Crystal  Space group  Case  Method  Remark  Result  experimental value
Ti2Zn5Si  Pbam, orthorhombic  (100) facet, 8.2 Å thick film  PBEsol  -  calculated E_gap 0.00 eV  -
Mg8TiSi3S16  Pm  -  GW (G0W0@r²SCAN)  -  calculated smallest valence-to-conduction band gap at the same k-point 4.197 eV  -
fcc iridium  Fm-3m, cubic  uniaxial ε_[110] = +1.6%, ε⊥ = 0  PBEsol  -  electron-phonon coupling constant λ 0.416; conduction-electron mean free path at room temperature 8.529 nm  unstrained Ir (Fm-3m): electron–phonon coupling constant = 0.34 (by McMillan's formula, inverted McMillan formula from Tc and the Debye temperature)
Nb5Ru3  P4/mmm, tetragonal  -  MS-B86bl  -  density of states within about 0.2 eV of the Fermi energy 1.091 states/eV per atom  -
NaBa3Sm3Si6O20  Ama2, orthorhombic  -  r2SCAN  -  Na-site Vzz -0.76 ×10²¹ V/m²; (Vxx − Vyy)/Vzz at the Na site 0.65; magnitude of CQ(Na) 1.92 MHz; frequency of the uppermost Na NQR line 1.02 MHz  -
Sr3Cu2Cd2As4  P-3m1, trigonal  Cd and Cu on each other's sites, charge: 0  r2SCAN  -  formation energy of a close antisite pair 0.62 eV  -
CsRbAg2Cd2Se4  P-4m2, tetragonal  superlattice period 1 + 1  PBEsol  -  calculated E_gap 0.67 eV  -
CaAg2TeSe4  Imma, orthorhombic  -  r2SCAN  -  C11 89.0 GPa; C12 50.7 GPa; C13 44.9 GPa; C22 84.3 GPa; C23 47.6 GPa; C33 65.0 GPa  -
PdGeS  Pca21, orthorhombic  at 600 kelvin  r2SCAN  -  frequency ω at which the normalized cumulative κL of 100 nm grains reaches 50% 76 cm^-1; frequency ω at which the normalized cumulative κL of 100 nm grains reaches 90% 131 cm^-1  -
Sr2MgGe3  Pnma, orthorhombic  -  r2SCAN  -  volumetric mass density 4.25 g/cc; decomposition energy (negative if stable) 61 meV/atom; E_coh per atom 3.37 eV/atom; N(EF) 0.42 per eV per atom  -
tetragonal MnF2(100)/rhombohedral Al2O3(01-12)  -  -  r²SCAN+rVV10  -  interface separation energy 1.84 J/m²; minimum distance across the interface d_min 1.75 angstrom; dipole potential step across the interface 0.87 eV  -
Sc3IrIn3Ge2  P-62m, hexagonal  193Ir Mössbauer spectrum  r2SCAN  -  isomer shift (IS) at the Ir site relative to Ir metal 0.21 mm/s  -
β-Ba3Ge4  P42/mnm  -  r²SCAN shifted to the HSE06 gap  -  n(E ⊥ c) at 589 nm 3.28; index of refraction for c-polarized light (589 nm) 3.90  -
ErFe2Al  P63/mmc, hexagonal  -  r2SCAN  4f moments left out  maximum local magnetic moment 2.44 Bohr magnetons; magnetisation μ0M 0.00 T; magnitude of the spin polarisation P at the Fermi energy 0.00 %; ferromagnetic stabilization energy relative to the lowest competing magnetic order -22 meV per magnetic atom  -
Nb2Ga  I4/mcm, tetragonal  -  r2SCAN  -  Nb-site Vzz -3.72 ×10²¹ V/m²; (Vxx − Vyy)/Vzz at the Nb site 0.73; magnitude of CQ(Nb) 28.8 MHz; frequency of the uppermost Nb NQR line 4.58 MHz; Ga-site Vzz 6.83 ×10²¹ V/m²; (Vxx − Vyy)/Vzz at the Ga site 0.00  -
ZrCu2In  -  (110) film, film thickness ~9 Å  r2SCAN  -  work function 4.53 eV  -
F-43m ZnTe(110) on P31c Ge3N4(10-10)  -  -  r²SCAN+rVV10  -  interface separation energy 1.29 J/m²; minimum distance across the interface d_min 1.94 angstrom; dipole potential step across the interface 0.729 eV  -
Fe2IrZn  P4/mmm  -  r²SCAN+SOC  -  Fe orbital magnetic moment (spin quantization axis along c) 0.078 Bohr magnetons  -
CrCo2Ir2ZnGa2  P4mm, tetragonal  -  MACE-MPA-0 (machine-learned potential)  -  incompressibility 194 GPa  -
CaLa2Fe3O9  Pnma  -  r²SCAN+U  -  Fe–O nearest-neighbor distance 1.92 angstrom; Ca–O nearest-neighbor distance 2.37 angstrom; La–O nearest-neighbor distance 2.42 angstrom  -
MoSiGe  P3212  -  LAK  doubtful: the gap is so narrow that the bands may be inverted  conduction-band effective mass 0.46 m_e  -
Ag2GaGeS4  I-4, tetragonal  -  HSE06  -  largest unsigned sphere-projected magnetic moment among germanium sites 0.16 Bohr magnetons; largest unsigned sphere-projected magnetic moment among sulfur sites 0.12 Bohr magnetons  -
Pb2Sn2Te3Se  Cm, monoclinic  -  LDA  doubtful: it includes the strain energy of another functional's geometry  formation enthalpy -0.32 eV/atom  -
TaNbW2B4  Pmm2, orthorhombic  -  r2SCAN  -  Ta 5d PDOS per atom integrated over occupied states 4.0; occupied Ta 5d band centre relative to EF -4.09 eV; Nb 4d PDOS per atom integrated over occupied states 4.2; occupied Nb 4d band centre relative to EF -3.84 eV; W 5d PDOS per atom integrated over occupied states 4.9; occupied W 5d band centre relative to EF -3.93 eV  -
UTiBr6  C2/m, monoclinic  -  r²SCAN+U+rVV10 shifted to the HSE06 gap  -  refractive index in the long-wavelength limit 2.39; ε∞ 5.70; optical anisotropy Δn in the long-wavelength limit 1.004; birefringence (λ = 589 nm) 2.152; lowest photon energy with direct absorption coefficient α_dir ≥ 1 μm⁻¹ 1.25 eV  -
fcc Ag(100)/δ-UO3(100)  -  -  r²SCAN+rVV10  this method failed a lab check: work of separation  interface separation energy 0.854 J/m²  -
Hf3Te4  P63/m, hexagonal  -  r²SCAN+rVV10  -  Hf–Te nearest-neighbor distance 2.87 angstrom  -
rhombohedral Bi(0001)/cubic KZnF3(110)  -  -  r²SCAN+rVV10  this method failed a lab check: work of separation  interface separation energy 0.268 J/m²  -
BaSrH2F6  C2/c, monoclinic  -  r2SCAN  -  Ba-site Vzz -6.08 ×10²¹ V/m²; (Vxx − Vyy)/Vzz at the Ba site 0.61; magnitude of CQ(Ba) 34.7 MHz; frequency of the uppermost Ba NQR line 18.4 MHz; Sr-site Vzz -4.05 ×10²¹ V/m²; (Vxx − Vyy)/Vzz at the Sr site 0.46  -
Y2SSeH2  P-3m1, trigonal  (11-20) facet, 5.6 Å thick film  r²SCAN+rVV10  -  surface electron affinity 2.95 eV  -
Br4I3Cl  Imm2, orthorhombic  -  r²SCAN+D3(BJ)  doubtful: it relaxed to a cell whose proportions differ from the given one's by over 8%  formation enthalpy -0.33 eV/atom  -
CrRuO4  Cmmm, orthorhombic  99Ru Mössbauer spectrum  r2SCAN  -  isomer shift (IS) at the Ru site relative to Ru metal -0.11 mm/s; Ru quadrupole coupling constant -0.34 mm/s; Ru-site Vzz -4.44 ×10²¹ V/m²; (Vxx − Vyy)/Vzz at the Ru site 0.43  -